First-principles data

formula & symmetry & theory & remark & refractive index & birefringence & experiment \\
\hline
BN & F-43m & DFT-r2SCAN & of the electrons alone, at long wavelengths & 2.11 & 0.000 & refractive index 2.117 (cubic (zincblende), at 589 nm, 300 K); BN (hexagonal layered (hBN), P63/mmc): size of the birefringence 0.9 (single crystal, at 250 nm, optically negative, imaging spectroscopic ellipsometry) \\
KNa2CaFe2(PO4)3 & C2/c & HSE06, on the structure from r2SCAN+U, of the electrons alone, at long wavelengths & - & 1.629 & 0.020 & - \\
fluorite-type strontium fluoride & - & revPBE+D3 & of the electrons alone, at long wavelengths & 1.48 & 0.000 & refractive index 1.459 (at 300 nm) \\